First-principles data

Q: What does r2SCAN+rVV10 give for RhCo$_5$ [P$\bar{6}$2m, No. 189]?
A: The electronic density of states near the Fermi level (within about 0.2 eV) is 0.740 states/eV per atom, the spin polarisation near the Fermi level is -70.57 %, the maximum site-projected spin moment is 1.932 Bohr magnetons and the m$_L$ (most magnetic element) is 0.093 Bohr magnetons.

Task: estimate the LDA result for TiPtS2Se2 [P3m1].
Answer: electronic density of states near the Fermi level (within about 0.2 eV) 0.214 states/eV per atom

Q: What does PBEsol give for ScZn$_2$Si [P4/mmm, No. 123]?
A: The electronic density of states near the Fermi level (within about 0.2 eV) is 0.265 states/eV per atom, the mean Fermi speed is 8.404 10⁵ m/s, the G$_{Hill}$ is 70.65 GPa, the E$_{Hill}$ is 171.4 GPa, the stiffness matrix element C11 is 191.9 GPa and the stiffness matrix element C12 is 71.21 GPa.

Task: estimate the r2SCAN result for the (1 0 0) facet of CaFeSn$_3$ [I4mm, No. 107] (4.7 Å film).
Answer: electronic density of states near the Fermi level (within about 0.2 eV) 0.625 states/eV per atom, spin polarisation near the Fermi level 3.35 % and maximum site-projected spin moment 2.712 Bohr magnetons

Q: What does WC give for AuIn$_2$ [I4/mcm, No. 140]?
A: The electronic density of states near the Fermi level (within about 0.2 eV) is 0.386 states/eV per atom.

Q: What does r2SCAN give for TaW$_2$ [Cmcm, No. 63] (on the lattice of TaNb2)?
A: The electronic density of states near the Fermi level (within about 0.2 eV) is 0.489 states/eV per atom.

Q: What does SG4 give for the (1 1 0) facet of ZnSnBi$_2$ [I$\bar{4}$2d, No. 122] (6.9 Å film)?
A: The electronic density of states near the Fermi level (within about 0.2 eV) is 0.211 states/eV per atom.

Task: estimate the HISS result for B2 VRu (-3% biaxial strain in the (111) plane, other dimensions held).
Answer: electronic density of states near the Fermi level (within about 0.2 eV) 0.948 states/eV per atom, mean Fermi speed 4.852 10⁵ m/s, strain energy per atom 43.02 meV/atom and mean in-plane stress σ$_∥$ (positive = tensile) -22.52 GPa

Q: What does rMS-RPBEl give for Hf$_3$V$_2$C$_4$N [R3m, No. 160]?
A: The electronic density of states near the Fermi level (within about 0.2 eV) is 0.296 states/eV per atom.

Task: estimate the HSE12s result for Ga$_2$Al$_2$PBi$_3$ [R3m, No. 160] (on the lattice of Ga2Al2PSb3).
Answer: electronic density of states near the Fermi level (within about 0.2 eV) 0.044 states/eV per atom

Q: What does r2SCAN give for Mn3N2 [I4/mmm] (+3% uniaxial strain along [001]) (remark: not the ground state)?
A: The electronic density of states near the Fermi level (within about 0.2 eV) is 0.470 states/eV per atom, the spin polarisation near the Fermi level is -5.48 % and the maximum site-projected spin moment is 3.216 Bohr magnetons.
Measurements on unstrained Mn3N2 (I4/mmm) find an ordered moment of 3.4 μB (for Mn, 11 K, neutron powder diffraction).

Task: estimate the PBEsol result for Mo$_4$Se$_3$ [R$\bar{3}$m, No. 166].
Answer: electronic density of states near the Fermi level (within about 0.2 eV) 0.613 states/eV per atom

Q: What does WC give for Ca$_2$PbSb$_2$ [Immm, No. 71]?
A: The electronic density of states near the Fermi level (within about 0.2 eV) is 0.376 states/eV per atom.

Q: What does BEEF-vdW give for Sc$_2$MnCuSi$_4$ [Amm2, No. 38] (-1.2% biaxial strain in the (001) plane)?
A: The electronic density of states near the Fermi level (within about 0.2 eV) is 0.547 states/eV per atom, the strain energy per atom is 4.335 meV/atom and the mean in-plane stress σ$_∥$ (positive = tensile) is -3.848 GPa.

Task: estimate the HSE12 result for V$_5$Mo$_4$Rh [P4/mmm, No. 123].
Answer: electronic density of states near the Fermi level (within about 0.2 eV) 0.414 states/eV per atom

Q: What does HSE06 give for the (1 0 0) facet of Pt$_4$In [I4/m, No. 87] (9.4 Å film)?
A: The electronic density of states near the Fermi level (within about 0.2 eV) is 0.455 states/eV per atom.

Q: What does LDA give for CsNaHgF$_6$ [P3m1, No. 156] (remark: doubtful: the average over energy may be far from the value at the Fermi level itself, and can even change the other way)?
A: The electronic density of states near the Fermi level (within about 0.2 eV) is 0.890 states/eV per atom.

Task: estimate the PBEsol result for Cu$_2$NiMoO$_6$ [R3, No. 146].
Answer: electronic density of states near the Fermi level (within about 0.2 eV) 0.582 states/eV per atom

Task: estimate the PBEsol result for Ti$_3$GeO [Pm$\bar{3}$m, No. 221].
Answer: electronic density of states near the Fermi level (within about 0.2 eV) 1.484 states/eV per atom, spin polarisation near the Fermi level 7.90 %, stiffness matrix element C11 159.9 GPa, stiffness matrix element C12 174.2 GPa, stiffness matrix element C44 6.73 GPa and maximum site-projected spin moment 0.186 Bohr magnetons

Q: What does PBEsol+SOC give for CoNi$_2$Pd [P4/mmm, No. 123]?
A: The electronic density of states near the Fermi level (within about 0.2 eV) is 1.137 states/eV per atom, the maximum site-projected spin moment is 1.765 Bohr magnetons and the maximum absolute local orbital moment is 0.078 Bohr magnetons.

Q: What does PBEsol give for CoAl$_2$Ge$_2$ [C2/m, No. 12] (on the lattice of CoAl2Si2)?
A: The electronic density of states near the Fermi level (within about 0.2 eV) is 0.269 states/eV per atom.

Task: estimate the r2SCAN result for NbSi$_2$ [Cmcm, No. 63].
Answer: electronic density of states near the Fermi level (within about 0.2 eV) 0.378 states/eV per atom

Q: What does r2SCAN give for Pt$_6$AuAs [Fm$\bar{3}$m, No. 225] (on the lattice of Pt6AuSb)?
A: The electronic density of states near the Fermi level (within about 0.2 eV) is 0.962 states/eV per atom.

Task: estimate the HSE06 result for AgIn$_3$Sb$_3$ [I4mm, No. 107].
Answer: electronic density of states near the Fermi level (within about 0.2 eV) 0.389 states/eV per atom